- Li2ZnGeSe2S2 (Pc): r2SCAN+rVV10 magnetic moment 0.0 μB/atom
- C$_{18}$H$_{10}$CrO$_{5}$ (P$\bar{1}$): r2SCAN+rVV10 H–C nearest-neighbor distance 1.08 Å, C–O nearest-neighbor distance 1.16 Å, shortest C–C bond length 1.36 Å, Cr–C nearest-neighbor distance 1.82 Å
- In$_{2}$Au$_{3}$MgY$_{3}$ (Amm2): r²SCAN V$_{zz}$(Mg) 0.18 ×10²¹ V/m², magnitude of C$_{Q}$(Mg) 0.847 MHz, highest zero-field quadrupole resonance frequency of the Mg nuclei 0.254 MHz, V$_{zz}$(In) -8.01 ×10²¹ V/m², EFG asymmetry (In) 0.26
- Cu$_{3}$AgLi$_{4}$F$_{12}$ (Im$\bar{3}$): r²SCAN Ag atomic magnetic moment μ(Ag) -0.13 μB, Cu atomic magnetic moment μ(Cu) 0.56 μB, F atomic magnetic moment μ(F) 0.04 μB
- Sr$_{3}$NiNb$_{2}$O$_{9}$ (strontium nickel niobate) (P$\bar{3}$m1), (0001) surface, outermost layer half a plane of Ni, subsurface SrO$_{3}$: r2SCAN+U energy separation of unfilled surface states below the conduction-band bottom 0.60 eV, tensile surface stress τ averaged over in-plane directions -1.0 N/m
- MgCuGe$_{2}$O$_{6}$ (C2/c): r2SCAN+U electron occupation of the 2p subshell per oxygen atom 5.1, normalized first moment of the occupied O 2p projected density of states about the VBM -3.34 eV
- VTi$_{7}$Sr$_{8}$N$_{16}$ (P4mm): r²SCAN volumetric mass density 4.72 g cm⁻³, energy relative to competing phases 15 meV atom⁻¹, cohesive energy of the solid 5.58 eV/atom, electronic DOS g(E$_{F}$) 0.06 per eV per atom
- CsGeH$_{3}$(0 0 1) (P2$_{1}$/m): r2SCAN+rVV10 surface energy γ 0.1 J/m^2
- SrNb2O4 (Pbcm): HSE calculated minimum direct energy gap 2.22 eV, calculated band gap including spin-orbit coupling 1.89 eV
- NaAlW$_{2}$O$_{8}$ (sodium aluminum double tungstate) (C2/c): r²SCAN hull distance 20 meV atom⁻¹, cohesive energy of the solid 6.13 eV/atom, volumetric mass density 5.40 g cm⁻³, spin-orbit-corrected formation energy per atom -2.513 eV/atom
- IrY$_{4}$ (I4/m): r²SCAN magnetic moment 0.0 μB/atom
- Ca$_{5}$BaTe$_{6}$ (C2/m), Mn substituting for Ca, Wyckoff position 2d (0, 0.5, 0.5), growth conditions most favorable for the defect: r2SCAN+rVV10 with HSE06 band edges ΔE$_{f}$(q = -1) with the Fermi energy at the VBM 3.15 eV
- monoclinic AlGaO$_{3}$(2 0 $\bar{1}$), outermost layer Ga, subsurface O, from the bulk band edges: HSE surface electron affinity χ 3.9 eV
- AgPH$_{2}$Se$_{4}$ (P1): r2SCAN shifted to the HSE06 gap calculated excess of the optical onset over the energy gap 0.18 eV, threshold energy for direct absorption of 10 per micrometer 2.84 eV, α$_{direct}$ at λ = 589 nm 0.00 per μm, ideal solar conversion efficiency of a 0.5 micron thick PV cell without phonon-assisted absorption 8.9 %
- ordered Mg$_{0.25}$Cd$_{0.75}$Te (Amm2), missing Cd atom, Wyckoff position 2a (0, 0, 0.5): r2SCAN+rVV10 with HSE06 band edges (remark: further charges may be stable) unpaired-spin count for q = +2 0.00, unpaired-spin count for q = 0 0.00, unpaired-spin count for q = -1 1, unpaired-spin count for q = -2 0.00
- NbSrBa$_{2}$O$_{6}$ (C2/m): r²SCAN Curie temperature T$_{C}$ 98 K, mean-field ordering temperature 154 K, paramagnetic Curie–Weiss temperature 153 K, total magnon bandwidth W$_{mag}$ 779 meV
- C$_{18}$H$_{12}$F$_{2}$O$_{6}$ (P2$_{1}$/c): r2SCAN+rVV10 effective electron mass in the b direction 1.4 m0, electron mass 14° off the c-axis 29 m0
- Cd$_{4}$Hg$_{2}$S$_{3}$Se$_{3}$ (P3m1), pressurized to 3 GPa: GGA-PBEsol (remark: doubtful: the gap is so narrow that the bands may be crossed or inverted) calculated band-gap energy 0.1 eV
- Rh$_{3}$MgSr$_{4}$O$_{12}$ (Im$\bar{3}$m): r²SCAN N(E$_{F}$) 0.31 per eV per atom
- Sn$_{3}$TiBa$_{4}$Si$_{12}$O$_{36}$ (P312): r²SCAN Si–O nearest-neighbor distance 1.61 Å, Ti–O nearest-neighbor distance 1.95 Å, Sn–O nearest-neighbor distance 2.04 Å, Ba–O nearest-neighbor distance 2.76 Å
- C54 titanium digermanide (Fddd), (100) plane strained biaxially by +2%: HSE cell volume per atom 16 Å³ per atom; vs measured: unstrained TiGe2 (Fddd): volume = 15.97 Å³/atom (diffraction)
- GdCrO4 (I4122): r2SCAN+U ΔE$_{f}$ -2.7 eV/atom
- Fe$_{5}$VNb$_{2}$B$_{2}$ (P4/mbm): r²SCAN ΔE$_{f}$ -0.2 eV/atom
- LaRuSbO6 (P312): r²SCAN conduction-band effective mass 6.60 m0